Calculated properties

| formula | symmetry | functional | volume [Å³ per atom] | experiment |
|---|---|---|---|---|
| fcc Ir | Fm-3m | PBEsol | 14.0 | volume 14.15 Å³/atom (diffraction) |